Calculated properties

According to HSE06, Rb2Cd2F4BrCl (I4mm) (at 1 GPa) has a calculated energy band gap of 4.69 eV.
At the r2SCAN shifted to the HSE06 gap level, Mg2MnN3 (Cmc2_1, no. 36) shows a refractive index in the long-wavelength limit of 2.59, a high-frequency dielectric constant of 6.73, a RI at 589 nm of 2.93, a birefringence in the long-wavelength limit of 0.193, a 589 nm birefringence of 0.290 and an optical absorption edge at 1 μm⁻¹ (direct transitions only) of 1.85 eV.
At the r2SCAN+U level, the (010) surface of BaCrF5 (P212121) (ending in F over 2 F) shows an E_surf of 0.79 J m-2.
According to HSE06, TiNi2Al3 (P4/mmm, no. 123) (on the lattice of CoNi2Al3) has a N(E) within ~0.2 eV of E_F of 0.261 states/eV per atom.
According to r2SCAN+U, TlHg2UCl6 (Fm-3m, no. 225) has an effective mass of electrons of 23.00 mₑ.
At the r2SCAN+rVV10 with HSE06 band edges level, cubic Bi4Ge3O12(100)/orthorhombic GeAsSe(001) shows a VBO (Bi4Ge3O12 − GeAsSe) of -1.58 eV.
According to r2SCAN, Ti4Al2CN (P-3m1, no. 164) has a G of 122 GPa, a tensile modulus of 291 GPa, a Poisson's ratio (μ) of 0.19, a density of 4.19 g cm⁻³, a bulk modulus of 155 GPa and an elastic anisotropy index Aᵁ of 0.07. When Ti2AlC0.5N0.5 (alloy, 211 MAX phase, P63/mmc) is measured, the density is 4.2 g/cm³. When Ti2AlC0.5N0.5 (alloy, MAX phase, hexagonal, P63/mmc) is measured, the shear modulus is 123 GPa and the Poisson's ratio is 0.18. When Ti2AlC0.5N0.5 (alloy, P63/mmc) is measured, the Young's modulus is 290 GPa (300 K, resonant ultrasound spectroscopy) and the bulk modulus is 152 GPa (300 K, resonant ultrasound spectroscopy).
According to r2SCAN, La2O3 (R-3c, no. 167) has a 5d orbital population per La atom (occupied states) of 1.2, a centroid of the occupied La 5d PDOS (E_VBM = 0) of -1.75 eV, a 4f orbital population per La atom (occupied states) of 0.2, a centroid of the occupied La 4f PDOS (E_VBM = 0) of -0.93 eV, a 2p orbital population per O atom (occupied states) of 4.8 and a centroid of the occupied O 2p PDOS (E_VBM = 0) of -1.23 eV.
At the r2SCAN+rVV10 with HSE06 band edges level, Ba incorporated on the Rb sublattice in Rb2K2OI2 (I4/mmm, no. 139) (remark: further charges may be stable) shows a zero-phonon transition energy for hole capture by the q = 0 defect of 2.03 eV, a lattice relaxation energy for hole capture by the 0 charge state of 0.44 eV, an average phonon energy ⟨ħω⟩ for hole trapping at a defect of charge 0 of 32 meV, a lower limit on the Huang–Rhys factor for hole capture by a center of charge 0 of 13.5, a ΔE_b (classical, nonradiative hole capture, q = 0) of 1.45 eV and a peak emission energy E_em for hole capture at charge 0 (if radiative) of 1.59 eV.
At the r2SCAN+rVV10 with HSE06 band edges level, Cl incorporated on the S sublattice in 1T-ZrS2 (P-3m1, no. 164) (remark: further charges may be stable) shows a (+/0) defect level above the top of the valence band of 1.66 eV and a (+/0) defect level below the bottom of the conduction band of 0.02 eV.
At the PBEsol level, Mg2AgGaTe4 (I-42m) (+4.5% uniaxial strain along [001], other dimensions held) shows an elastic strain energy of 10.22 meV per atom and a uniaxial stress (tension positive) of 2.269 GPa.
At the r2SCAN+rVV10 level, Na2ThBr4Cl2 (P42/mnm) (face: (0 0 1)) shows an A({001})/A_total from the Wulff construction of 21 %.